DFT results

[DFT-r2SCAN] Cu2SiSe0.75S2.25 (Cc, monoclinic), random alloy: volume per atom = 18.2 Å³/atom
[DFT-r2SCAN] Cm2SCl4 (C2/c, monoclinic): volume per atom = 24.6 Å³/atom
[SevenNet-0+D3(BJ) (machine-learned potential)] GeH4 (I-43m): volume per atom = 13.4 Å³/atom
[DFT (LDA)] Cd6S3Se2Te (P-4m2, tetragonal): volume per atom = 26.8 Å³/atom
[r²SCAN+SOC] La3Te2S (P-3m1, trigonal), at 4 GPa: volume per atom = 29.5 Å³/atom
[r²SCAN+rVV10] La5BiS4 (I4/mmm, tetragonal): volume per atom = 27.6 Å³/atom
[r²SCAN+U] Ni2PdF6 (P-31m, trigonal): volume per atom = 11.9 Å³/atom
[rev-vdW-DF2] gadolinium orthoaluminate perovskite (Pnma, orthorhombic): volume per atom = 10.5 Å³/atom [lab value: volume 10.38 Å³/atom (295 K, diffraction)]